## tetragonal Na₃H₂At in No. 139, (001) biaxial strain, ε = +2%
r2SCAN meta-GGA results
static relative permittivity: 11

## tetragonal Au₂SrBa₂ in No. 127
r2SCAN meta-GGA results
Ba 5p orbital occupancy per atom: 6.0
barium 5p band centre (filled states only, Fermi level at zero): -14.34 eV
Au 5d orbital occupancy per atom: 9.9
gold 5d band centre (filled states only, Fermi level at zero): -4.63 eV

## rock-salt ScSe, (110) biaxial strain, ε = +0.75%
HSE06 hybrid DFT results
volume per atom: 20 Å^3/atom
experiment: unstrained ScSe (Fm-3m): volume 20.09 Å³/atom (diffraction)

## tetragonal MoCrGaO₆ in No. 102
r2SCAN+U results
mean on-site interatomic force constant (IFC) for Ga: 242 N/m
mean on-site interatomic force constant (IFC) for Cr: 338 N/m
mean on-site interatomic force constant (IFC) for Mo: 501 N/m
mean on-site interatomic force constant (IFC) for O: 233 N/m

## hexagonal Bi₂Sn₃PdCa₃ in No. 189
r2SCAN+rVV10 results
Im ε_inter at ħω = 0.5 eV: 61
Im ε_inter at ħω = 0.75 eV: 30
Im ε_inter at ħω = 1 eV: 21
Im ε_inter at ħω = 1.25 eV: 14
Im ε_inter at ħω = 1.5 eV: 15
Im ε_inter at ħω = 2 eV: 16

## orthorhombic RhMgLa in No. 62
r2SCAN meta-GGA results
volume per atom: 23 Å^3/atom
experiment: volume 22.64 Å³/atom (diffraction)

## rhombohedral Ti₇Ca₂O₁₆ in No. 148
HSE06 hybrid DFT results
optical permittivity ε_opt: 5.51
optical index n: 2.35
birefringence Δn: 0.061
sub-bandgap reflectance: 0.162
electronic contribution to the polarizability: 37.3 Å³ per formula unit

## monoclinic Hg₃ZnCd₂S₃Se₃ in No. 8
r2SCAN meta-GGA results
volume per atom: 26 Å^3/atom

## monoclinic GeSi₂ in No. 12
DFT (PBEsol) results
volume per atom: 21 Å^3/atom

## monoclinic ZnMg₂S₃ in No. 9
r2SCAN meta-GGA results
calculated bandgap energy: 3.6 eV

## monoclinic Y₅LaTe₆ in No. 12
r2SCAN+rVV10 results
DOS at EF with SOC: 0.55 per eV per atom

## Rb2BeGeO4 in Fddd
HSE06 hybrid DFT results
calculated minimum direct band gap: 5.41 eV
calculated Eg^SOC: 5.41 eV

## monoclinic ZnCu₂SiTe₂Se₂ in No. 5, (100) surface, outermost layer a half-occupied layer of Cu, subsurface Te, from the bulk band edges
r2SCAN meta-GGA results
surface electron affinity: 3.8 eV

## orthorhombic CoAuCl₃ in No. 36, at the lattice parameters of AgCoCl₃
HSE06+D3(BJ) results
maximum local spin moment: 2.641 Bohr magnetons

## LiYF4 in I41/a, on the r2SCAN structure
r2SCAN with independent particles and HSE06's gap, where absorption reaches 1 per μm results
calculated optical band gap: 10.36 eV
experiment: band gap 10.3 eV (scheelite, single crystal)

## cubic Ir₂Nd in No. 227
r2SCAN meta-GGA results
D(EF): 0.40 per eV per atom

## tetragonal Re₂Cs₃NCl₁₀ in No. 139
r2SCAN+rVV10 shifted to the HSE06 gap results
n⊥c (λ = 589 nm): 1.97
refractive index at 589 nm for light polarized along c: 2.24

## AlV2O4 in I41/amd
r2SCAN+U results
remark: has imaginary modes; without LO-TO splitting
maximum zone-center phonon frequency (no LO-TO splitting): 759 1/cm

## trigonal ScFeAg₂O₄ in No. 164
r2SCAN+U results
energy above the hull (EAH): 13 meV atom⁻¹
density: 6.01 g/cc

## monoclinic LaHS₂ in No. 11, [100] axis strained uniaxially by -2%
DFT (PBEsol) results
remark: without LO-TO splitting
maximum zone-center phonon frequency (no LO-TO splitting): 2557 1/cm

## orthorhombic Co₆PdPt₅ in No. 71, +2.4% (001) biaxial strain, out-of-plane dimension fixed
DFT (PBEsol) results
magnetic moment: 1.1 Bohr magnetons per atom

## rhombohedral Zr₅Hf₃N₈ in No. 166, F substituting for N (FN) (next to 3 Hf and 3 Zr), on 1 of 16 sublattice sites
HSE06 hybrid DFT results
DOS within ~0.4 eV of EF: 0.272 states/eV per atom

## monoclinic ZnAu₆Ag₅ in No. 12
r2SCAN meta-GGA results
DOS at EF with SOC: 0.30 per eV per atom

## MnPt9Au2 in P4/mmm
PET-OMat-S (machine-learned potential) results
elastic stiffness constant C44: 57.09 GPa
Poisson's ratio from the Hill-averaged bulk and shear moduli: 0.396
isotropic aggregate VP: 3.609 km s⁻¹
S-wave velocity of the polycrystalline material: 1.499 km s⁻¹
θD^el: 201.2 K